r²SCAN+U predicts that RaNpO3 (Imma) has an average volume per atom of 18 Å³ per atom. r2SCAN gives MnP-type CoAs a density of 8.481 g/cm3, a mean nearest-neighbour (NN) spacing of 2.282 Å, a cell parameter a of 5.269 Å, a b-axis length of 3.441 Å, a unit cell dimension c of 5.782 Å and an average distance from Co to its 10 nearest neighbors of 2.549 Å. Experiment gives it a density of 8.22 g/cm³ (orthorhombic, 298 K) and a = 5.286, b = 3.488, c = 5.867 Å (diffraction, on the paper's own axes).